TbN (NaCl type, Fm-3m, Z = 4) | measured | unit cell volume 120.1 Å³
C8H9N3O3 (P21, 46 atoms per cell, 173 K, diffraction) | measured | unit cell volume 441.4 Å³
Cu2SO5 (C2/m, Z = 4, diffraction) | measured | unit cell volume 382.1 Å³
LiNi0.5Mn1.5O4 (alloy, spinel, P4_332, P4332, 56 atoms per cell, powder, XRD Rietveld refinement) | measured | unit cell volume 544.7 Å³